Q: What does r²SCAN+rVV10 give for trigonal Si₂Te₃ (P3̄1m)?
A: The nearest neighbours (Si–Si) is 2.29 Å and the nearest neighbours (Si–Te) is 2.51 Å.

Q: What does r²SCAN+rVV10 give for monoclinic C₆H₄CuN₆O₄ (C2/m)?
A: The energy above hull is 557 meV/atom, the cohesive energy is 4.75 eV/atom and the density is 1.95 g/cm³.

Task: estimate the rev-vdW-DF2 result for a sheet of TaNbCSe2 (two layers, parallel, Se over Nb).
Answer: calculated band gap 0.00 eV

Task: estimate the r²SCAN+rVV10 result for the monoclinic Ga₅AuTe₈(1 0 0) surface (C2) (terminated by a half-occupied layer of Te, with Ga beneath).
Answer: surface energy 0.42 J/m2

Task: estimate the HISS result for ScTe (P63/mmc) (-0.75% biaxial strain in the (10-10) plane).
Answer: volume 24.8 Å³/atom
Experimentally, unstrained ScTe (P63/mmc) has a volume of 24.71 Å³/atom (293 K, diffraction).

Task: estimate the r²SCAN result for tetragonal Rh₄MgGe₆ (I4̄2m).
Answer: volume 17.1 Å³/atom

Task: estimate the r²SCAN+U result for BaLa4Cu4FeO13 (P4/m).
Answer: largest spin moment within a sphere 3.84 μB

Q: What does an estimate of Ce³⁺'s light (r²SCAN+U ΔSCF and a learned potential's force constants, scaled to measurement) give for cubic YKCs₂H₆ (Fm3̄m)?
A: The estimated energy of Ce³⁺'s 5d-4f emission is 1.91 eV.

Task: estimate the r²SCAN+rVV10 result for ZnTiF6·6H2O (R-3).
Answer: field gradient Vzz (F) 4.18 ×10²¹ V/m² and field gradient's asymmetry (F) 0.50

Q: What does r²SCAN give for trigonal ZnGeTeO₆ (P3̄1c)?
A: The volume is 10.8 Å³/atom.

Q: What does r²SCAN+rVV10 give for monoclinic CaBaSb₄ (Pm)?
A: The mean Bader charge (Ba) is 1.25 e, the mean Bader charge (Ca) is 1.41 e and the mean Bader charge (Sb) is -0.66 e.

Q: What does r²SCAN give for rhombohedral Pt₃Ca₄ (R3̄m)?
A: The mean Bader basin volume (Ca) is 14.3 Å³ and the mean Bader basin volume (Pt) is 36.4 Å³.

Task: estimate the HSE06 + spin-orbit coupling result for p-type conduction in triclinic Al₂CaSrSi₂N₆ (P1).
Answer: Seebeck coefficient at 600 K (doping 1e+18 per cm³) 651 μV/K, Seebeck coefficient at 600 K (doping 1e+19 per cm³) 453 μV/K, Seebeck coefficient at 600 K (doping 1e+20 per cm³) 258 μV/K and Seebeck coefficient at 600 K (doping 1e+21 per cm³) 94 μV/K

Task: estimate the r²SCAN+U result for triclinic Cu₂MnP₂O₈ (P1̄) (remark: the magnetic order is undecided).
Answer: net magnetic moment 0.00 μB/atom

Task: estimate the PBEsol result for tetragonal VTa₅ (P4/mmm) (+3% uniaxial strain along [110], other dimensions held) (remark: without LO-TO splitting).
Answer: highest zone-center phonon frequency 201 cm-1

Task: estimate the r²SCAN result for orthorhombic PdTi₃C (Cmcm).
Answer: elastic constant (C11) 277 GPa, elastic constant (C12) 131 GPa, elastic constant (C13) 100 GPa, elastic constant (C22) 226 GPa, elastic constant (C23) 118 GPa and elastic constant (C33) 313 GPa

Q: What does r²SCAN+U give for tetragonal Mn₂PbF₈ (I4̄2m)?
A: The hole mass (in the ab plane) is 4.1 m_e and the hole mass (along c) is 27 m_e.

Task: estimate the r²SCAN result for tetragonal Co₄YP₂ (P4₂/mnm).
Answer: net magnetic moment 0.80 μB/atom

Q: What does HSE06 give for tetragonal InAgGeSe₄ (I4̄)?
A: The calculated band gap is 1.91 eV.
In experiments on InAgGeSe4 (tetragonal), the band gap is 1.58 eV.

Task: estimate the r²SCAN+rVV10 result for rhombohedral BiSn₂Sb₂ (R3̄m).
Answer: reflectance (450 nm) 91 %, reflectance (550 nm) 91 %, reflectance (633 nm) 91 % and reflectance (650 nm) 91 %

Q: What does r²SCAN+DMFT at 600 K with a fixed double counting give for L10 PdNi (double counting: fixed, bands: r2scan, kelvin: 600)?
A: The magnetic ions' share of the states at the poorer edge of the gap by DMFT, taken as 0 if there is no gap or a wide band sets it is 0.00 %.

Q: What does r²SCAN+U+rVV10 give for CdI2-type TiCl2 (P-3m1) (at 300 K)?
A: The median free path (heat carriers) is 28 nm, the median speed (heat carriers) is 2.5 km/s and the median lifetime (heat carriers) is 9.2 ps.

Task: estimate the r²SCAN result for orthorhombic NiHfSc (Pnma).
Answer: wavelength (dip in reflectance) 450 nm and reflectance (dip in reflectance) 43 %

Q: What does r²SCAN give for pyrite-type SnO₂?
A: The electronic permittivity is 4.77, the ionic permittivity is 16.1, the refractive index is 2.18, the birefringence is 0.000, the reflectance below the gap is 0.138 and the electronic polarisability is 4.41 Å³ per formula unit.
When SnO2 (P42/mnm) is measured, the refractive index is 2.1. When SnO2 (cassiterite (tetragonal), P42/mnm) is measured, the size of the birefringence is 0.096. When SnO2 (rutile, P42/mnm) is measured, the electronic permittivity is 4.